Experiment gives Rb2TeCl6 (Fm-3m, for ³⁵Cl, by solid-state NMR, on a powder, for Cl) a quadrupole coupling of 30.3 MHz.
Experiments find that Cs2CrO4 (Pnma, for ¹³³Cs, the larger of two sites' couplings, by nuclear magnetic resonance, on a single crystal, for Cs) has a quadrupole coupling of 0.38 MHz.